Within DFT-r2SCAN, CaAu7In2Si2 (space group C2/m, monoclinic) is found to have a volume of 21 Å³ per atom. La3Co2Ni7 (space group R-3m, rhombohedral) was studied in DFT-r2SCAN, where its volume equals 15 Å³ per atom. Within PET-OMat-S (machine-learned potential), Li3BiSe4 (space group I-42m, tetragonal) is found to have a volume of 27 Å³ per atom. TlMn3I8 (space group R-3m) was studied in r2SCAN+U+rVV10, where its volume equals 36 Å³ per atom. Within DFT-PBEsol, SrMgGa3 (space group I-4m2) is found to have a volume of 22 Å³ per atom. Within HSE12, Cu2Sb-type manganese aluminum germanide ((110) biaxial strain, ε = -1%) (remark: doubtful) is found to have a volume of 17 Å³ per atom. In the lab, unstrained MnAlGe (P4/nmm) shows a volume of 15.15 Å³/atom (diffraction). PdPtNi2GeSi (space group P4mm, tetragonal) (-0.8% [110] uniaxial strain) was studied in DFT-HSE06, where its volume equals 13 Å³ per atom. CsTl2FeCl5 (space group I4/mcm, tetragonal) was studied in r2SCAN+U+rVV10, where its volume equals 29 Å³ per atom. Within r2SCAN+rVV10, Ra3Si4P6 (space group P21/m, monoclinic) is found to have a volume of 25 Å³ per atom. Within DFT-r2SCAN, Ti4RhC2S (space group P-6m2, hexagonal) is found to have a volume of 13 Å³ per atom. Within r2SCANh, SrCa3La2As2O12 (space group P1, triclinic) is found to have a volume of 13 Å³ per atom. Within vdW-DF2, cubic perovskite caesium calcium chloride is found to have a volume of 33 Å³ per atom. Cm4Rh3Cu (space group Pmm2, orthorhombic) was studied in DFT-r2SCAN, where its volume equals 22 Å³ per atom. ScPtZn2 (space group Fm-3m, cubic) was studied in DFT-PBEsol, where its volume equals 15 Å³ per atom. Within DFT-r2SCAN, Cs2CdH4 (space group I4/mmm, tetragonal) is found to have a volume of 20 Å³ per atom. Within DFT-r2SCAN, FeIr2Al4 (space group P42/mmc, tetragonal) is found to have a volume of 14 Å³ per atom. Sr2FeTeO6 (space group P-1) was studied in r2SCAN+U, where its volume equals 13 Å³ per atom. A random substitutional alloy of Ga0.489In0.511Sb (space group F-43m, cubic) was studied in r2SCAN+rVV10, where its volume equals 32 Å³ per atom. Within DFT-HSE06, CaLaNb2O3N3 (space group Pmc21) is found to have a volume of 13 Å³ per atom. Within PET-OMat-S (machine-learned potential), CaPdAlGe (space group R3m, rhombohedral) is found to have a volume of 21 Å³ per atom. boron nitride (space group P42/mmc, tetragonal) was studied in DFT-r2SCAN, where its volume equals 12 Å³ per atom. Measurements on BN (F-43m) find a volume of 5.91 Å³/atom (diffraction). Within DFT-r2SCAN, Na4Cd3MoO8 (space group R-3m) is found to have a volume of 13 Å³ per atom. Within PET-OMat-S (machine-learned potential), Mg2SnSiN4 (space group Aem2, orthorhombic) is found to have a volume of 13 Å³ per atom. Within DFT-r2SCAN, ZnSiPSb (space group Cc, monoclinic) is found to have a volume of 23 Å³ per atom. NbCd3 (space group Pm-3m, cubic) was studied in DFT-r2SCAN, where its volume equals 19 Å³ per atom. In experiments on it, the volume is 18.72 Å³/atom (diffraction). Cs2S2O3 (space group P21/c, monoclinic) was studied in DFT-r2SCAN, where its volume equals 24 Å³ per atom. Within DFT-r2SCAN, NaCuCl2 (space group Pnma) is found to have a volume of 23 Å³ per atom. Ag2CdSnS2Se2 (space group Fmm2) was studied in DFT-PBEsol, where its volume equals 25 Å³ per atom. Lu2MoO5 (space group P-1, triclinic) was studied in DFT-r2SCAN, where its volume equals 12 Å³ per atom. Within DFT-PBEsol, W2GeC (space group P63/mmc) is found to have a volume of 13 Å³ per atom. Within DFT-r2SCAN, Ca2Zn7Al (space group P-4m2, tetragonal) is found to have a volume of 19 Å³ per atom. Within optB86b-vdW, Ba4Ga4SnSe12 (space group P-421c, tetragonal) is found to have a volume of 29 Å³ per atom. In experiments on it, the volume is 28.69 Å³/atom (153 K, diffraction).